Task: estimate the r2SCAN+U result for YCrO4 (I41/a).
Answer: shear modulus G 61.9 GPa, E 164 GPa, Poisson's ratio (μ) 0.32, theoretical density 4.83 g/cm³, bulk modulus under hydrostatic loading 154 GPa and universal elastic anisotropy (AU) 0.53
Measurements on it find a bulk modulus of 151 GPa (powder, XRD in diamond-anvil cell).

Task: estimate the r2SCAN+rVV10 result for CuHg2Be2InTe6 (C2).
Answer: shear modulus G 23 GPa and E 61 GPa

Q: What does r²SCAN give for Cu3NbTeSe3 (R3m)?
A: The shear modulus G is 24.9 GPa, the E is 61.2 GPa, the Poisson's ratio (μ) is 0.23, the theoretical density is 5.69 g/cm³, the bulk modulus under hydrostatic loading is 37.8 GPa and the universal elastic anisotropy (AU) is 0.14.

Task: estimate the r2SCAN+rVV10 result for Ba6Rh2Ag (P-31m).
Answer: shear modulus G 8 GPa and E 20 GPa

Task: estimate the r²SCAN result for Ti3NiPt2Ga2Al (Amm2).
Answer: shear modulus G 75.3 GPa, E 197 GPa, Poisson's ratio (μ) 0.31, theoretical density 9.39 g/cm³, bulk modulus under hydrostatic loading 167 GPa and universal elastic anisotropy (AU) 0.69

Task: estimate the r²SCAN result for Sn4As3P (P4/mmm).
Answer: shear modulus G 43.9 GPa, E 110 GPa, Poisson's ratio (μ) 0.25, theoretical density 6.53 g/cm³, bulk modulus under hydrostatic loading 73.5 GPa and universal elastic anisotropy (AU) 0.52

Task: estimate the r²SCAN result for descloizite (lead zinc vanadate hydroxide).
Answer: shear modulus G 37.9 GPa, E 99.4 GPa, Poisson's ratio (μ) 0.31, theoretical density 6.21 g/cm³, bulk modulus under hydrostatic loading 85.7 GPa and universal elastic anisotropy (AU) 0.26
Experiment gives it a density of 6.2 g/cm³ (descloizite, from specific gravity).

Task: estimate the r²SCAN result for GaCrO3 (C2/c).
Answer: shear modulus G 80 GPa and E 211 GPa

Task: estimate the r²SCAN result for HfZr5C4 (C2/m).
Answer: shear modulus G 105 GPa, E 259 GPa, Poisson's ratio (μ) 0.24, theoretical density 7.30 g/cm³, bulk modulus under hydrostatic loading 164 GPa and universal elastic anisotropy (AU) 0.19

Q: What does r²SCAN give for PtAsO4 (I4_1md)?
A: The shear modulus G is 68.4 GPa, the E is 184 GPa, the Poisson's ratio (μ) is 0.35, the theoretical density is 8.55 g/cm³, the bulk modulus under hydrostatic loading is 194 GPa and the universal elastic anisotropy (AU) is 2.3.

Q: What does r²SCAN give for β-barium pentafluoroaluminate?
A: The shear modulus G is 23.5 GPa, the E is 61.4 GPa, the Poisson's ratio (μ) is 0.30, the theoretical density is 4.54 g/cm³, the bulk modulus under hydrostatic loading is 51.7 GPa and the universal elastic anisotropy (AU) is 0.31.
As measured, BaAlF5 (α, orthorhombic, P212121) has a density of 4.53 g/cm³ (powder).

Task: estimate the r²SCAN result for Al2AsP (I-42d).
Answer: shear modulus G 48.2 GPa, E 121 GPa, Poisson's ratio (μ) 0.26, theoretical density 3.06 g/cm³, bulk modulus under hydrostatic loading 83.0 GPa and universal elastic anisotropy (AU) 0.51

Task: estimate the r²SCAN result for ScTi3N4 (Cmmm).
Answer: shear modulus G 194 GPa and E 471 GPa

Q: What does r²SCAN give for NdCuS2 (P2_1/c)?
A: The shear modulus G is 42.2 GPa, the E is 108 GPa, the Poisson's ratio (μ) is 0.28, the theoretical density is 5.66 g/cm³, the bulk modulus under hydrostatic loading is 79.7 GPa and the universal elastic anisotropy (AU) is 0.31.

Task: estimate the r2SCAN+rVV10 result for Y5SiTe5 (C2/m).
Answer: shear modulus G 35.3 GPa, E 87.1 GPa, Poisson's ratio (μ) 0.23, theoretical density 5.48 g/cm³, bulk modulus under hydrostatic loading 54.1 GPa and universal elastic anisotropy (AU) 0.95

Task: estimate the r²SCAN result for ScNb3Tc2Ru2H (P4/mmm).
Answer: shear modulus G 100 GPa and E 261 GPa

Task: estimate the r²SCAN result for BaZnInPb2 (I4mm).
Answer: shear modulus G 13 GPa and E 36 GPa

Q: What does r²SCAN give for NiSn (P6/mmm)?
A: The shear modulus G is 51.1 GPa, the E is 135 GPa, the Poisson's ratio (μ) is 0.32, the theoretical density is 8.64 g/cm³, the bulk modulus under hydrostatic loading is 125 GPa and the universal elastic anisotropy (AU) is 0.22.

Task: estimate the r²SCAN result for Zr4BeSiB6 (Pmm2).
Answer: shear modulus G 190 GPa and E 437 GPa

Q: What does r²SCAN give for Ba2NdCu2NbO8 (P4/mmm)?
A: The shear modulus G is 78.6 GPa, the E is 198 GPa, the Poisson's ratio (μ) is 0.26, the theoretical density is 6.77 g/cm³, the bulk modulus under hydrostatic loading is 130 GPa and the universal elastic anisotropy (AU) is 0.54.

Q: What does r2SCAN+U give for MnBPO4(OH)2 (P3221)?
A: The shear modulus G is 42.4 GPa, the E is 110 GPa, the Poisson's ratio (μ) is 0.29, the theoretical density is 3.03 g/cm³, the bulk modulus under hydrostatic loading is 88.7 GPa and the universal elastic anisotropy (AU) is 0.15.

Task: estimate the r²SCAN result for NbV3Ga2C2 (P3m1).
Answer: shear modulus G 123 GPa, E 302 GPa, Poisson's ratio (μ) 0.23, theoretical density 6.80 g/cm³, bulk modulus under hydrostatic loading 186 GPa and universal elastic anisotropy (AU) 0.20

Task: estimate the r²SCAN result for ScCo3GeC (P6/mmm).
Answer: shear modulus G 108 GPa, E 276 GPa, Poisson's ratio (μ) 0.28, theoretical density 7.39 g/cm³, bulk modulus under hydrostatic loading 210 GPa and universal elastic anisotropy (AU) 0.44

Q: What does r2SCAN+rVV10 give for chalcopyrite-ordered Ga2SbAs?
A: The shear modulus G is 41 GPa and the E is 101 GPa.

Task: estimate the r²SCAN result for Sr2ZrO4 (Pbam).
Answer: shear modulus G 61.8 GPa, E 158 GPa, Poisson's ratio (μ) 0.28, theoretical density 5.23 g/cm³, bulk modulus under hydrostatic loading 119 GPa and universal elastic anisotropy (AU) 0.44